First-principles data

Bi2Te2Se on WS2 | r²SCAN+rVV10 | interface binding energy 15.44 meV/Å² | interlayer distance 3.515 angstrom
La2O2Se (P-3m1) | r2SCAN | u_rms of La along c at 298 K 0.069 angstrom | root mean square atomic displacement (La, ⊥ c, 298 K) 0.071 angstrom | u_rms of O along c at 298 K 0.083 angstrom | root mean square atomic displacement (O, ⊥ c, 298 K) 0.089 angstrom | u_rms of Se along c at 298 K 0.076 angstrom | root mean square atomic displacement (Se, ⊥ c, 298 K) 0.084 angstrom
wurtz-stannite Cu2CdSiSe4 | derived from AMSET without the carriers' screening of phonons (r²SCAN's bands fitted to HSE06's, with spin-orbit coupling), and from the phonons' Boltzmann equation (r²SCAN+rVV10) | figure of merit zT at 600 K and optimal hole doping, with κl scaled from its 300 K value 0.35
Ca4Bi2O (I4/mmm), thulium substituting for calcium, Wyckoff position 4c at (0, 0.5, 0), growth conditions giving the defect its lowest formation energy | r²SCAN+rVV10 with HSE06 band edges (remark: further charges may be stable) | defect formation energy ΔHD,q (q = +1, EF = EV) -0.65 eV | defect formation energy ΔHD,q (q = 0, EF = EV) 0.77 eV
SrAuIn3 (I4mm) | PBEsol + spin-orbit coupling | phonon energy at 50% accumulation of the 77 K electrical resistivity 6.7 meV
HfZr5In2 (Pbam) | r2SCAN | magnitude of CQ(In) 10.0 MHz | frequency of the uppermost In NQR line 1.67 MHz
NaCdGaF6 (P-31c) | r2SCAN | energy offset between the first and second valence bands 0.00 eV
Nb6InSi (Pm-3) | r2SCAN | formation energy from the elements -0.21 eV per atom
Pm-3m FeCo(110) on P-3m1 MgO2H2(0001) | r²SCAN+rVV10 with HSE06 band edges (remark: this method failed a lab check: a barrier's change between two metals on one substrate) | Schottky barrier to the conduction band 5.20 eV | Schottky barrier to the valence band 1.34 eV
Mg2Cd3ZnO6 (P2/m), under uniaxial strain of -1.5% in the [010] direction | PBEsol | elastic strain energy 1.464 meV atom⁻¹ | uniaxial stress σ (positive in tension) -2.535 GPa
Fe14CoRu (Cmmm) | r2SCAN | net magnetic moment μ 2.52 μB per atom
Mn2GaSi (Cmmm) | PBEsol+SOC | net magnetic moment μ 0.97 μB per atom
AuGa (P-6m2) | LDA | atomic volume 18.3 Å^3/atom [experiment: AuGa (Pnma): volume 17.14 Å³/atom (diffraction)]
GaP (F-43m), nitrogen–vacancy pair moving on the phosphorus sublattice, zinc-blende, 1- charge state | r2SCAN | 3D migration barrier 2.41 eV | energy of the highest saddle point for an impurity jump 2.30 eV
NpPuO4 (R-3m) | r²SCAN+U | E_above_hull 0.0 meV atom⁻¹ | D_calc 11.36 g/cm³
AgNiCl2F3 (C2/c) | r²SCAN+U shifted to the HSE06 gap | refractive index at 40° from [001] at a wavelength of 589 nm 1.87 | refractive index nb at 589 nm 3.04 | n (λ = 589 nm, E at 27° to a) 3.21